DFT results

When La2V3Ge4 (P21/c) is calculated with r²SCAN, the volume per atom is 20 Å³ per atom.

When Ag$_3$Cu$_5$ (#10) ((001) biaxial strain, ε = -1.5%) is calculated with HSE, the calculated VBM–CBM gap is 0.0 eV.

We ran r2SCAN+rVV10 on MoSe$_3$TeW (#187) and found that its shortest Mo–Se bond length is 2.54 Å, its shortest W–Se bond length is 2.54 Å and its shortest Mo–Te bond length is 2.69 Å.

We ran r2SCAN+D4 on Fr3SbTe3 (Pnma) and found that its heat of formation is -0.9 eV atom⁻¹.

We ran r2SCAN+rVV10 on GaSe on PbBi2Te4 and found that its interlayer binding energy is 12.74 meV/Å² and its van der Waals gap is 3.589 Å.

We ran r²SCAN on Al$_3$CuSn$_2$Y$_3$ (#189) and found that its K$_0$ is 78 GPa.

We ran r2SCAN+rVV10 on tin monosulfide (#63) and found that its shortest Sn–S bond length is 2.58 Å.

We ran r2SCAN + spin-orbit coupling on electrons in Cu2HgGeTeS3 (Cm) (remark: The undoped crystal's own electrons and holes change the coefficient by 10 μV/K or more up to 10¹⁹ per cm³ at 600 K and up to 10¹⁹ at 900 K, and the second set's often at heavier doping and lower temperature too. Those values hang on the gap, and on giving electrons and holes the same relaxation time. r2SCAN usually makes a gap too narrow. HSE06 gives these bands a gap of 0.80 eV) and found that its thermopower at 900 K for a doping level of 1e+18 cm⁻³ is -112 μV/K, its thermopower at 900 K for a doping level of 1e+19 cm⁻³ is -143 μV/K and its thermopower at 900 K for a doping level of 1e+20 cm⁻³ is -129 μV/K.

We ran r²SCAN on B$_2$C$_2$Mg (#58) and found that its percentage change in lattice constant a for a volume change of 1% is 0.20, its percentage b-axis strain at 1% volumetric strain is 0.66 and its percent expansion of the c axis for 1% volume expansion is 0.14.

When Br$_8$CsK$_2$Tc (#10) is calculated with r2SCAN+rVV10, the energy offset ΔE to the next same-spin valence band is 0.66 eV.

When AlB2-type manganese diboride is calculated with r²SCAN, the shear elastic modulus is 166 GPa, the Young modulus is 388 GPa, the Poisson's ratio σ is 0.17, the ρ is 5.38 g/cm³, the incompressibility K is 186 GPa and the universal anisotropy factor A$_U$ is 0.55. Measurements on it find a density of 5.3 g/cm³ and a bulk modulus of 169.9 GPa (powder, X-ray diffraction in a diamond anvil cell).

When Cu$_8$O$_{23}$Sr$_{16}$ (1-10) (#2) (outermost layer Sr$_8$O$_8$, subsurface Cu$_8$O$_7$, from the bulk band edges) is calculated with r²SCAN, the surface ionization energy is 2.3 eV.

We ran r2SCAN + spin-orbit coupling on conduction-band electrons in Al$_3$BN$_4$ (#8) and found that its thermopower at 900 K for a doping level of 1e+18 cm⁻³ is -602 μV/K, its thermopower at 900 K for a doping level of 1e+19 cm⁻³ is -406 μV/K, its thermopower at 900 K for a doping level of 1e+20 cm⁻³ is -230 μV/K and its thermopower at 900 K for a doping level of 1e+21 cm⁻³ is -109 μV/K.

We ran r2SCAN+rVV10 on zinc-blende ZnTe (110)/cubic LiCl (100) and found that its ideal work of separation is 0.18 J/m², its shortest film–substrate distance is 3.29 Å and its interface dipole (ID) is -0.06 eV.

We ran r²SCAN on PtAg4Au (C2/m) and found that its mean Pt Bader volume is 19.2 Å3, its mean Ag Bader volume is 15.8 Å3 and its mean Au Bader volume is 19.0 Å3.

When K$_2$LaPuS$_4$ (#10) is calculated with r2SCAN+rVV10, the energy above the convex hull is 3 meV atom⁻¹, the cohesive energy (E$_{coh}$) is 4.85 eV atom⁻¹, the ρ is 4.41 g/cm³ and the spin-orbit-corrected formation energy per atom is -2.076 eV atom⁻¹.